| compound | symmetry | case | theory | remark | atomic volume [A^3/atom] | experiment |
|---|---|---|---|---|---|---|
| RbKMnF4 | I4mm | - | r²SCAN+U | - | 17 | - |
| Nb$_2$SSe$_2$ | P2$_1$/m, monoclinic | - | r²SCAN+rVV10 | - | 20 | - |
| InRuZnZr | F$\bar{4}$3m, cubic | - | SevenNet-l3i5 (machine-learned potential) | - | 18 | - |
| Co$_4$Ni$_4$Rh | I4/mmm, tetragonal | - | DFT-r2SCAN | - | 11 | - |
| K$_2$S$_3$Th | C2/m, monoclinic | - | r²SCAN+rVV10 | - | 29 | - |
| AsCoZr | F$\bar{4}$3m, cubic | -1.2% biaxial strain in the (001) plane | DFT (LDA) | - | 15 | - |
| lithium ditungstate | P$\bar{1}$, triclinic | - | DFT-r2SCAN | - | 12 | volume 12.26 Å³/atom (diffraction) |
| GaLa$_3$ | I4/mmm, tetragonal | - | BEEF-vdW | - | 31 | - |
| Au$_3$Ba$_8$Ir | C222, orthorhombic | - | DFT-r2SCAN | - | 48 | - |
| AlF$_{12}$Fe$_3$ | C2, monoclinic | - | r²SCAN+U | - | 16 | - |
| Cu$_3$Pd$_4$ | R3, rhombohedral | - | SevenNet-0 (machine-learned potential) | - | 14 | - |
| As$_2$Ca$_4$ClI | R$\bar{3}$m, rhombohedral | - | PET-OMat-S+D3(BJ) (machine-learned potential) | - | 28 | - |
| L12 Pd$_3$Ti | - | -3.6% uniaxial strain along [111] | rSCAN | - | 15 | unstrained Pd3Ti (Pm-3m): volume 13.94 Å³/atom (diffraction) |
| VWO5 | Cm | - | PET-OMat-S (machine-learned potential) | - | 13 | - |
| SeSn$_2$Te$_3$Zn$_2$ | P3m1, trigonal | - | DFT-PBEsol | - | 33 | - |
| Sr3CoNbN4 | Pnna | - | DFT-r2SCAN | - | 17 | - |
| P$_2$Se$_3$SnY$_6$ | C2/m, monoclinic | - | DFT-r2SCAN | - | 25 | - |
| SeV$_3$ | Pm$\bar{3}$n, cubic | - | PET-OMat-S (machine-learned potential) | - | 13 | - |
| MnNi$_2$Pt | P4/mmm, tetragonal | - | DFT-HSE06 | - | 13 | - |
| Na$_4$SSe$_4$W | P$\bar{1}$, triclinic | - | DFT-r2SCAN | - | 27 | - |
| Rb$_3$SbSe$_3$ | P2$_1$3, cubic | - | r²SCAN+rVV10 | - | 37 | volume 37.37 Å³/atom (diffraction) |
| InSn$_4$Te$_5$ | R$\bar{3}$m, rhombohedral | - | DFT-r2SCAN | - | 32 | - |
| Br$_2$CdI$_4$InRb | C2, monoclinic | - | vdW-DF2 | doubtful: it relaxed to a cell whose proportions differ from the given one's by over 8% | 45 | - |
| Co$_2$GaGe | P4/mmm, tetragonal | - | DFT-r2SCAN | - | 12 | - |